Computed values

We ran PBEsol on fluorite-type lutetium dihydride (remark: doubtful) and found that its transverse speed of sound in a polycrystal is 2.599 km/s and its elastic Debye temperature is 395.2 K. In the lab, it shows a Debye temperature of 361 K.

We ran r²SCAN on ScPdBe (space group Pnma, orthorhombic) and found that its density is 5.89 g/cm³, its cohesive energy is 4.59 eV/atom and its states at Fermi level is 0.49 per eV per atom.

We ran r²SCAN on FeNiSi (space group Pnma) and found that its shear modulus is 86 GPa and its Young's modulus is 220 GPa.

When La6Mn4Co9Sb (space group I4/mcm, tetragonal) is calculated with r²SCAN, the net magnetic moment is 0.0 μB per atom.

We ran r2SCAN+rVV10 on TlLuZr2S6 (space group P63/mcm, hexagonal) and found that its density is 4.54 g/cm³, its energy above competing phases is 24 meV/atom and its cohesive energy is 5.47 eV/atom.

When CsBiTa2O7 (space group Pmc21, orthorhombic) is calculated with HSE06 with spin-orbit coupling, the band gap with spin-orbit coupling in HSE06 is 4.58 eV, the spin splitting at the valence edge in HSE06 is 0.000 meV, the spin splitting at the conduction edge in HSE06 is 0.000 meV, the valley splitting of the valence edge in HSE06 is 0.000 meV and the excess of the least direct gap over the band gap with spin-orbit coupling in HSE06 is 0.00 eV.

We ran PBE on WMo3N4(11-20) (space group P-6m2, hexagonal) (4.3 Å thick film) and found that its work function is 4.2 eV.

We ran HSE06 on LaNCl (space group C2/m, monoclinic) and found that its calculated least direct gap is 1.22 eV.

We ran PBEsol on zinc(II) selenide (ZnSe) and found that its hole mass (harmonic mean over directions) is 0.218 m_e, its shear modulus (Hill average) is 28.72 GPa, its Young's modulus (Hill average) is 75.23 GPa, its elastic constant C11 is 89.62 GPa and its elastic constant C12 is 54.05 GPa. In the lab, ZnSe (F-43m) shows a hole mass of 0.6 m_e (zincblende, 300 K), a shear modulus of 29 GPa (polycrystal, 298 K), a Young's modulus of 67.2 GPa (cubic), a C11 of 85.9 GPa (298 K) and a C12 of 48.8 GPa (cubic, 293 K).

When TiSiC2 (space group R3m) (+1.5% biaxial strain in the (0001) plane) is calculated with HSEsol, the calculated band gap is 2.1 eV.

We ran PBEsol on galena (lead(II) sulfide) (space group Fm-3m, cubic) and found that its mean lattice thermal conductivity at 300 K is 2.102 W/(m K) and its mean lattice thermal conductivity at 300 K with a single isotope of each element is 2.105 W/(m K). In the lab, it shows a thermal conductivity of 3 W/(m K) (300 K, less the electrons' part, quoted experimental lattice conductivity).

When t-zirconium dioxide(100) (3.6 Å thick film) is calculated with HSE06@PBE, the surface ionization energy is 7.3 eV.

When a 2D form of ScSbSTe2 (space group Cm, monoclinic) (2-layer) is calculated with PBE+D3(BJ), the cleavage energy is 0.4 J/m².

When ZnFe2S4 (space group Fd-3m, cubic) is calculated with PBEsol, the formation energy is -0.5 eV per atom.

When Li2BeSiO4 (space group C2221) is calculated with r²SCAN, the volume is 9 Å³ per atom. Experimentally, Li2BeSiO4 (Pc) has a volume of 8.88 Å³/atom (diffraction).

When wurtzite indium(III) antimonide (space group P63mc, hexagonal) (from an initial WZ structure) is calculated with PET-OMAD-S (machine-learned potential), the bulk modulus is 45 GPa. Experimentally, InSb (F-43m) has a bulk modulus of 48.1 GPa (single crystal, 0 K, ultrasonic pulses).

When KAg3S2 (space group P-3m1) is calculated with r²SCAN, the net magnetic moment is 0.0 μB per atom.

We ran PBE on ZnHfN2 (space group P3m1, trigonal) and found that its calculated band gap is 2.2 eV.

When half-Heusler TiNiSi (pressure: 5 GPa) is calculated with GW (G0W0 from PBE), the calculated band gap is 1.2 eV.

When SnSi3 (space group P3m1, trigonal) (+2% (0001) biaxial strain) is calculated with PET-MAD-S 1.6 (machine-learned potential), the energy relative to the unstrained cell is 9.218 meV/atom and the mean in-plane stress, positive in tension is 3.045 GPa.

We ran PBEsol on wurtzite boron nitride and found that its lattice constant a is 2.542 Å, its lattice constant c is 4.205 Å, its density is 3.501 g/cm³, its mean distance to the nearest neighbour is 1.560 Å, its shortest distance from B to its first shell of neighbours is 1.560 Å and its longest distance from B to its first shell of neighbours is 1.575 Å. Experiment gives BN (P63mc) a = 2.55, c = 4.215 Å (wurtzite (B4), X-ray powder diffraction) and a density of 3.49 g/cm³ (wurtzite, 296 K).

We ran r²SCAN on CuNiF6 (space group R-3) and found that its density is 4.52 g/cm³, its energy above competing phases is 19 meV/atom, its cohesive energy is 3.52 eV/atom and its states at Fermi level is 0.33 per eV per atom.

We ran r²SCAN on YSc2Te3 (space group P63/mmc, hexagonal) and found that its net magnetic moment is 0.0 μB per atom.

When LaNi2B6 (space group Immm, orthorhombic) is calculated with r²SCAN, the shear modulus is 138 GPa and the Young's modulus is 340 GPa.